First-principles data

compound, space group, system, functional, average volume per atom [Å3/atom], observed
PaNbN2, R-3m, -, DFT-r2SCAN, 12.6, -
NbO2, P63/mmc, -, DFT-r2SCAN, 12.7, NbO2 (I41/a): volume = 11.59 Å³/atom (diffraction)
rocksalt FNa, Fm-3m, -, DFT (LDA), 11.6, "volume = 12.44 Å³/atom (303 K, diffraction)"
hexagonal BBiO3, P6_322, -, r²SCAN+rVV10, 13.0, BBiO3 (P21/c): volume = 13.07 Å³/atom (diffraction)
monoclinic Nb7SeTi2, C2/m, -, DFT-r2SCAN, 18.0, -
trigonal BaMg2Sb2, P-3m1, -, PET-OMAD-S (machine-learned potential), 31.6, volume = 31.92 Å³/atom (diffraction)
triclinic Cs2GaO6Re, P-1, -, DFT-r2SCAN, 21.5, -
hexagonal HS2Ta, P6_3/mmc, -, rev-vdW-DF2, 15.1, -
LiCuO2, C2/m, no spin, r²SCAN+U, 9.3, -
orthorhombic C2Ca2CuK2O8, Cmce, -, DFT-r2SCAN, 12.4, -
monoclinic O2Ti, P2/m, -, DFT-r2SCAN, 10.7, O2Ti (P42/mnm): volume = 10.39 Å³/atom (diffraction)
monoclinic Cd2Cs3F7, P2_1/m, -, r²SCAN+rVV10, 20.2, -
LaI3, P63/m, -, r²SCAN+rVV10, 39.4, -
orthorhombic Ca3Ga2Sn2, Immm, -, DFT-r2SCAN, 27.3, -
fluorite-type LaH2, Fm-3m, +2% biaxial strain in the (001) plane, DFT-PBEsol, 14.8, unstrained LaH2 (Fm-3m): volume = 15.00 Å³/atom (diffraction)
rhombohedral HNSr2, R-3m, +2.4% uniaxial strain along [11-20], PBE+D4, 19.8, -